DFT results

crystal & symmetry & case & functional & remark & c-axis lattice thermal conductivity at 300 K [W m-1 K-1] & measured \\
\hline
Sc2InAl3N6 & #156 & - & r²SCAN & doubtful & 6.760 & - \\
Ga4NP2As & #115 & - & GGA-PBEsol & doubtful & 14.62 & - \\
alpha-MoTe2 & - & +1% uniaxial strain along [11-20] & rev-vdW-DF2 & doubtful: the differences between the cells may be largely numerical noise or rounding & 2.263 & unstrained MoTe2 (P63/mmc): thermal conductivity 2.5 W/(m K) (single crystal, along c, 300 K, TDTR) \\